NaCl-type lanthanum monotelluride by r2SCAN+D4 => bulk modulus 60 GPa; vs lab value: bulk modulus = 60.6 GPa
Hf3Se3S2Te in P1 by PET-OMat-S+D3(BJ) (machine-learned potential) => bulk modulus 33 GPa